First-principles data

| Crystal | Symmetry | System | Functional | Result | measured |
|---|---|---|---|---|---|
| NaLu5S8 | C2/m | - | DFT-HSE06 | computed least direct gap 2.36 eV | - |
| ZnSrOSe | P63mc, hexagonal | - | DFT-r2SCAN | electronic permittivity 4.79; lowest optical vibration at Γ 54 cm⁻¹; highest vibration at Γ, with the longitudinal shift 604 cm⁻¹; mean frequency of the polar vibrations 166 cm⁻¹ | - |
| NbAu2 | P6/mmm | - | DFT-PBEsol | phonon-limited resistivity at 300 K along the best direction 8.61 μΩ cm; ratio of the highest to the lowest resistivity by direction 2.91; phonon-limited resistivity at 77 K by Ziman's formula 2.34 μΩ cm; rise of the phonon-limited resistivity with temperature at 300 K 0.36 % per K; Drude lifetime of the electrons at 300 K 14.4 fs; plasma energy in PBEsol 4.71 eV | - |
| AlNb2O14P3 | P1, triclinic | - | DFT-r2SCAN | formation energy -2.69 eV/atom | - |
| RhFe3O6 | R3, rhombohedral | - | DFT-r2SCAN | density 5.98 g/cm³; energy above competing phases 24 meV/atom; cohesive energy 5.11 eV/atom | - |
| HfSrP2 | R-3m, rhombohedral | - | DFT-HSE06 | computed band gap 0.00 eV | - |
| BeZnNa2F6 | Fm-3m, cubic | - | r2SCAN+U | magnetic moment 0.00 μB/atom | - |
| Sr3OI3Br | P-1, triclinic | - | G0W0@r2SCAN (with r2SCAN's spin-orbit coupling added) | computed least direct gap by G0W0 with spin-orbit coupling 5.41 eV; computed excess of the least direct gap over the band gap by G0W0 with spin-orbit coupling 0.00 eV | - |
| FeK2H7 | Imm2, orthorhombic | - | DFT-r2SCAN | volume 13.3 Å³/atom | - |
| hexagonal palladium monotelluride | - | uniaxial [0001] strain of -2.4% | DFT-PBEsol | density of states within about 0.2 eV of the Fermi level 0.497 states/eV per atom; mean Fermi velocity 6.138 10⁵ m/s; Drude plasma energy (mean over directions) 6.218 eV; Drude plasma energy (in the basal plane) 5.728 eV; Drude plasma energy (along c) 7.098 eV; resistivity times mean free path, ρλ (mean over directions) 9.276 10⁻¹⁶ Ω m² | - |
| Co2BaCsO5 | Cm, monoclinic | - | r2SCAN+U | density 5.11 g/cm³; energy above competing phases 96 meV/atom | - |
| β-strontium dibromide | - | - | DFT-HSE06 | computed smallest direct gap 5.624 eV | - |
| Ta4ZrB10 | R-3m, rhombohedral | H interstitial defect | DFT-r2SCAN | binding energy of one added H atom -0.80 eV; volume that one added H atom takes up 1.3 Å³; change of the cell's net moment with one H atom added 0.00 μB | - |
| Ga2NiCe | Cmmm, orthorhombic | - | BEEF-vdW | density 7.18 g/cm³; states at Fermi level 1.67 per eV per atom | - |
| rocksalt lanthanum monosulphide | - | at 1.5 GPa | DFT-PBEsol | resistivity at 300 K 13.6 μΩ cm | LaS (Fm-3m) at ambient pressure: resistivity = 25 μΩ cm (295 K) |
| ZnCd2TeO6 | P-1, triclinic | - | r2SCAN+rVV10 | density 6.70 g/cm³; energy above competing phases 41 meV/atom; cohesive energy 3.78 eV/atom | - |
| delafossite copper aluminum dioxide | R-3m, rhombohedral | uniaxial [11-20] strain of -0.75% | PET-OMAD-S (machine-learned potential) | mean lattice thermal conductivity at 300 K 48.75 W/(m K); lattice thermal conductivity across the c axis at 300 K 46.04 W/(m K); lattice thermal conductivity along the c axis at 300 K 54.18 W/(m K); mean lattice thermal conductivity at 300 K with a single isotope of each element 49.34 W/(m K) | unstrained CuAlO2 (delafossite, R-3m): thermal conductivity = 3.5 W/(m K) (298 K), thermal conductivity = 3.5 W/(m K) (298 K, bulk material) |
| PdNa2S2 | Immm, orthorhombic | - | r2SCAN+rVV10 | formation energy -0.97 eV/atom | - |
| PtRu2Ta3 | Pmma, orthorhombic | - | DFT-r2SCAN | formation energy -0.42 eV/atom | - |
| TlPd5Se | P4/mmm, tetragonal | - | DFT-r2SCAN | density 11.47 g/cm³; energy above competing phases 3 meV/atom; cohesive energy 3.85 eV/atom; states at Fermi level 0.45 per eV per atom | - |
| YCa4O4N | I4/mmm, tetragonal | - | r2SCAN+rVV10 with independent particles and HSE06's gap, where absorption reaches 1 per μm | photon energy at which absorption reaches 1 per μm 2.01 eV | - |
| rutile GeO2 | P42/mnm | -1.5% biaxial strain in the (001) plane | MACE-MPA-0 (machine-learned potential) | volume 9.5 Å³/atom | unstrained GeO2 (P42/mnm): volume = 9.20 Å³/atom (diffraction) |
| Li3RbSiO4 | P2, monoclinic | - | DFT-r2SCAN | density 2.47 g/cm³; energy above competing phases 106 meV/atom; cohesive energy 4.76 eV/atom | - |
| 690 °C-grown Ge with 10^20.2/cm³ Al doping | - | - | VASP (PBEsol with hybrid band edges) | log10 of the holes per cm³ 20.20; acceptor level 0.00694 eV | - |
| BiNaTe2 | R-3m, rhombohedral | - | r2SCAN+rVV10 | density 6.26 g/cm³; energy above competing phases -63 meV/atom; cohesive energy 2.80 eV/atom | - |
| Na3RbO2 | P4/nmm, tetragonal | start: r²SCAN | G0W0@r2SCAN | least direct gap by G0W0 from r2SCAN 4.29 eV; excess of the least direct gap over the band gap by G0W0 from r2SCAN 0.00 eV | - |
| hexagonal diamond Si | P63/mmc | +1.5% biaxial strain in the (10-10) plane | DFT-PBE | volume 21.0 Å³/atom | unstrained Si (Fd-3m): volume = 20.02 Å³/atom (diffraction) |
| ThCr2Si2-type Co2PuSi2 | - | - | DFT-r2SCAN | formation energy -0.63 eV/atom | - |
| In3ICl2 | P21/m | - | r2SCAN+rVV10 | hole mass in the heaviest direction 1.75 mₑ; holes' distance to the next band at their edge 1.00 eV; electrons' least distance to the next band, among the states near their edge 0.39 eV; holes' least distance to the next band, among the states near their edge 0.74 eV; mean mass of the heavier carrier 0.34 mₑ | - |
| BaNi4BeAs3 | Cmcm | - | DFT-r2SCAN | magnetic moment 0.00 μB/atom | - |
| FeMnBi2O6 | R3, rhombohedral | - | DFT-PBEsol | magnetic moment 0.70 μB/atom | - |
| epsilon-titanium(II) hydride | I4/mmm, tetragonal | - | DFT-r2SCAN | lowest plasma frequency of any direction 3.22 eV; highest plasma frequency of any direction 3.40 eV; root-mean-square Fermi velocity 3.32 10⁵ m/s; resistivity times mean free path 15.8 10⁻¹⁶ Ω m²; resistivity times mean free path, along the best axis 14.6 10⁻¹⁶ Ω m²; resistivity times mean free path, along the worst axis 16.4 10⁻¹⁶ Ω m² | - |